Computed values

## SrC4H4O6·H2O [P2_1, #4]
diffusion Monte Carlo on cohesion (with LDA's fixed nodes) results
cohesive energy by diffusion Monte Carlo: 4.85 eV per atom

## YPdZn2 intermetallic [Cmcm, #63], (021) face, Y-terminated, with Zn beneath
r2SCAN meta-GGA results
outer atoms move out from slab middle (Y): -0.24 Å

## Bi16O25 [I-42m]
r²SCAN shifted to the HSE06 gap results
refractive index at 589 nm (across c): 2.43
refractive index at 589 nm (along c): 2.53

## Cu3TaSe3S [R3m], at 600 K
r2SCAN meta-GGA results
median free path (heat carriers): 48 nm
median speed (heat carriers): 1.9 km/s
median lifetime (heat carriers): 23 ps

## CaTe2 (calcium telluride) [Pa-3, #205], As at the Te position (As_Te)
r²SCAN+rVV10 with HSE06 band edges results
zero phonon line (electron capture at charge 0): 1.57 eV
relaxation energy (electron capture at charge 0): 0.59 eV
mean phonon energy (electron capture at charge 0): 13 meV
lower bound on the Huang Rhys factor (electron capture at charge 0): 45.2
classical barrier to nonradiative capture (electron capture at charge 0): 0.41 eV
emission peak if radiative (electron capture at charge 0): 0.98 eV

## SrCa2Mg9 intermetallic [R-3m, #166], Y at the Ca position (Y_Ca), 1 in 8
AM05 results
density of states within about 0.4 eV of the Fermi level: 0.628 states/eV per atom

## Mn2Ir6B (manganese iridium boride) [Fm-3m, #225]
r2SCAN meta-GGA results
absorption of a small sphere in water (400 to 700 nm): 12 μm²/μm³
absorption of a small sphere in water (700 to 1350 nm): 3.9 μm²/μm³

## MoAl [Cmmm]
r2SCAN meta-GGA results
density: 6.752 g/cm³
mean distance to the nearest neighbour: 2.691 Å
lattice constant a: 3.295 Å
lattice constant b: 4.313 Å
lattice constant c: 4.255 Å
mean distance from the Mo site to its 12 nearest neighbours: 2.811 Å

## K2NaTlO3 (potassium sodium thallium oxide) [P2_1/c, #14]
r2SCAN meta-GGA results
shear modulus: 18.1 GPa
Young's modulus: 46.9 GPa
Poisson ratio: 0.30
density: 4.49 g/cm³
hydrostatic bulk modulus: 38.6 GPa
universal anisotropy index: 0.50

## LaNiAu2 intermetallic [Cmcm, #63]
r2SCAN meta-GGA results
field gradient Vzz (La): 5.35 ×10²¹ V/m²
quadrupole coupling size (La): 26.6 MHz
highest NQR line (La): 5.63 MHz
field gradient Vzz (Ni): 5.22 ×10²¹ V/m²
field gradient's asymmetry (Ni): 0.11

## K2NaNbO4 (potassium sodium niobium oxide) [I-4, #82], (100) face, 11.4 Å film
vdW-DF2 results
surface electron affinity: 1.83 eV

## PdSe2 [P21/c], -1% biaxial strain in the (001) plane
rVV10 results
remark: without LO-TO splitting
highest zone-center phonon: 232 cm-1
lab value: unstrained PdSe2 (orthorhombic puckered pentagonal layered, Pbca): highest zone-centre phonon 271.5 cm⁻¹ (300 K, Raman)

## Ca3Ni2Zn2Sb4 (calcium nickel zinc antimonide) [P-3m1, #164]
r2SCAN meta-GGA results
electrons per atom (filled shells, Sb 5p): 4.6
band centre from the Fermi level (filled shells, Sb 5p): -2.63 eV

## amorphous Hf12.5Al25O62.5, Cu at the Hf position (Cu_Hf), mean over sites
HSE06 hybrid DFT results
remark: this method missed its lab check; a learned potential made the glass; only 3 of 6 sites gave a value
vertical level above valence band (charge -1 to 0): 0.11 eV
vertical level below conduction band (charge -1 to 0): 5.76 eV

## Cs2TlCrF6 (cesium thallium chromium fluoride) [Fm-3m, #225]
r²SCAN+U shifted to the HSE06 gap results
refractive index at long wavelengths: 1.62
electronic permittivity: 2.63
refractive index at 589 nm: 1.64
Abbe number: 50
onset of direct absorption at 1 per μm: 6.53 eV
computed onset above band gap: 0.79 eV

## stibnite (Sb2S3), at 300 K
r²SCAN+rVV10 results
median free path (heat carriers): 14 nm
median speed (heat carriers): 1.8 km/s
median lifetime (heat carriers): 8.6 ps

## SrLaMgZn [F-43m]
r2SCAN meta-GGA results
computed band gap: 0.00 eV

## Ca3Cu2Zn2P4 (calcium copper zinc phosphide) [P-3m1, #164]
r2SCAN meta-GGA results
rms displacement along one axis at 0 K (Ca): 0.050 Å
rms displacement along one axis at 0 K (Cu): 0.045 Å
rms displacement along one axis at 0 K (Zn): 0.047 Å
rms displacement along one axis at 0 K (P): 0.049 Å

## TlNbB2O6 [Pna2_1, #33]
r2SCAN meta-GGA results
volume: 13.7 Å³/atom
lab value: volume 13.69 Å³/atom (diffraction)

## KPuO2 (potassium plutonium oxide) [R-3m, #166]
r2SCAN meta-GGA results
magnetic moment: 1.25 μB/atom

## CuZn(110) on TaN(10−11) (ε-TaN structure)
r²SCAN+rVV10 results
work of separation: 2.44 J/m²
work of adhesion (at most twice the metal's surface energy): 2.44 J/m²
contact angle: 59 degrees
spacing: 1.67 Å

## GaPO4·H2O [C2/c]
r2SCAN meta-GGA results
electron mass (at 11° from [10−1]): 0.46 m_e
electron mass (along b): 0.51 m_e
electron mass (at 5° from [101]): 0.54 m_e

## Hf3Nb3TiC7 (hafnium niobium titanium carbide) [Cm, #8], neutral native C interstitial (C_i), 42-atom cell, from the pure elements
DFT (PBEsol) results
formation energy: 2.83 eV

## Nb2BP [P6_3/mmc, #194]
r2SCAN meta-GGA results
formation energy: -0.94 eV/atom